DFT results

- Zr3PtCu2Al3 [P-62m]: r2SCAN meta-GGA ΔEf -0.71 eV per atom
- Ba2LuBO2N2 [C2/m]: r2SCAN meta-GGA ΔEf -2.27 eV per atom
- BaCuScTe3 [Cmcm]: r2SCAN meta-GGA ΔEf -1.36 eV per atom
- ordered Pd3Al0.5In0.5 [Fm-3m]: optB86b-vdW ΔEf -0.50 eV per atom
- Ca2AuN [R3m]: r2SCAN meta-GGA ΔEf -0.90 eV per atom
- ordered HfTaCuGeSi2Se0.5S0.5 [P4mm]: r2SCAN meta-GGA ΔEf -0.65 eV per atom
- Ba3Ca [Fm-3m]: r2SCAN meta-GGA ΔEf 0.02 eV per atom
- EuAgW2O8 [C2/m]: r2SCAN meta-GGA ΔEf -2.32 eV per atom
- MgHf4Zr5 [P4/mmm]: r2SCAN meta-GGA ΔEf 0.04 eV per atom
- Cu2Au2Ge [C2/m]: r2SCAN meta-GGA ΔEf 0.09 eV per atom
- ScZrAl [P4/nmm]: HSE06 hybrid DFT ΔEf -0.34 eV per atom
- KCrV2O7 [P2/c]: r2SCAN+U ΔEf -2.39 eV per atom
- Sr3Ga2O6 [I4/mmm]: r2SCAN meta-GGA ΔEf -2.68 eV per atom
- LaHoS3 [P21/m]: r2SCAN meta-GGA ΔEf -2.48 eV per atom
- orthorhombic perovskite MgTiO3 [Pnma]: MACE-MPA-0 (machine-learned potential) ΔEf -3.03 eV per atom; vs observed: MgTiO3 (R-3): formation enthalpy = -1570 kJ/mol (298 K, Kubaschewski's thermochemical tables)
- Sb3AlN3P [P3m1]: r2SCAN meta-GGA (remark: doubtful) ΔEf 0.43 eV per atom